Computed values

## Fe-Ni-Pd compound Fe2Ni3Pd4 [C2/m]
DFT-r2SCAN results
net magnetization: 1.10 μB/atom

## aluminum tungsten oxide Al2WO6 [Pbcn]
r2SCAN+U results
net magnetization: 0.00 μB/atom

## iridium oxide IrO [P4_2/mmc]
DFT-r2SCAN results
net magnetization: 0.00 μB/atom

## LiH2PO4 [Pna2_1]
DFT-r2SCAN results
net magnetization: 0.00 μB/atom

## calcium ruthenium chloride CaRuCl6 [C2/m]
r2SCAN+rVV10 results
net magnetization: 0.00 μB/atom

## lanthanum antimonide LaSb [I4_1md]
DFT-r2SCAN results
net magnetization: 0.00 μB/atom

## Eu3HgSTe3 [R3m], biaxially strained by +3% in the (11-20) plane, cell otherwise fixed
DFT-PBEsol results
net magnetization: 2.61 μB/atom

## La-In compound La9In4 [I4/m]
DFT-r2SCAN results
net magnetization: 0.07 μB/atom

## cesium neptunium oxide Cs2NpO4 [I4/mmm]
r2SCAN+rVV10 results
net magnetization: 0.00 μB/atom

## yttrium hafnium nitride YHf3N4 [Cmmm]
DFT-PBEsol results
net magnetization: 0.00 μB/atom

## potassium thallium gadolinium iodide K2TlGdI6 [C2]
r2SCAN+rVV10 results
net magnetization: 0.70 μB/atom

## MnC2N2SeS [Cm]
rVV10 results
remark: not the ground state
net magnetization: 0.71 μB/atom

## Ba3Lu2Mg2Zn3O11 [F-43m]
DFT-r2SCAN results
net magnetization: 0.00 μB/atom

## CoTeO3 [Pnma]
r2SCAN+U results
net magnetization: 0.00 μB/atom

## barium zinc gallium nitride Ba2ZnGaN [P2_1/m]
r2SCAN+rVV10 results
net magnetization: 0.00 μB/atom

## calcium lanthanum nitride Ca2LaN2 [R-3m]
DFT-r2SCAN results
net magnetization: 0.00 μB/atom

## Fe-Ga compound Fe5Ga [C2/m], FM ordering
MS0 results
net magnetization: 1.96 μB/atom

## NpOAt [P4/nmm]
r2SCAN+rVV10 results
net magnetization: 0.00 μB/atom

## cerium uranium oxide Ce2UO6 [P-3m1]
r2SCAN+U results
net magnetization: 0.22 μB/atom

## BaSrCaFeO6 [F-43m]
DFT-HSE06 results
net magnetization: 0.40 μB/atom

## sodium lanthanum copper fluoride NaLaCu2F8 [I422]
DFT-r2SCAN results
net magnetization: 0.00 μB/atom

## rutile CrO2 [P4_2/mnm]
RPBE results
net magnetization: 0.67 μB/atom
measured: saturation moment per atom 0.677 μB

## PuAl3 [Pm-3m], +4.5% biaxial strain in the (001) plane, other dimensions held
vdW-DF-cx+SOC results
net magnetization: 0.00 μB/atom

## strontium vanadium oxide Sr5V3O13 [P-6]
DFT-r2SCAN results
net magnetization: 0.00 μB/atom

## K3TiBr6 [P21/c]
r2SCAN+U+rVV10 results
net magnetization: 0.10 μB/atom

## 1T-Li2MnO2
r2SCAN+U results
net magnetization: 0.00 μB/atom

## rubidium cerium plutonium sulfide Rb2CePuS4 [P2/m]
r2SCAN+rVV10 results
net magnetization: 0.50 μB/atom

## rhombohedral LaAlO3 [R-3c]
DFT-r2SCAN results
net magnetization: 0.00 μB/atom

## zinc-blende GaAs [F-43m]
r2SCAN+rVV10 results
net magnetization: 0.00 μB/atom

## manganese copper sulfide MnCu4S5 [I-4], ε_biax = -1% in the (001) plane
DFT-PBEsol results
remark: doubtful: the smearing may have much effect on the result
net magnetization: 0.10 μB/atom

## Fe-Sn compound Fe3Sn [P6_3/mmc], +0.5% axial strain in the [1-100] direction
DFT-PBEsol results
net magnetization: 1.64 μB/atom
measured: unstrained Fe3Sn (P63/mmc): saturation moment per atom 1.7 μB (single crystal, 2 K, SQUID magnetometry)

## cesium magnesium neptunium fluoride CsMgNpF6 [Imma]
DFT-r2SCAN results
net magnetization: 0.00 μB/atom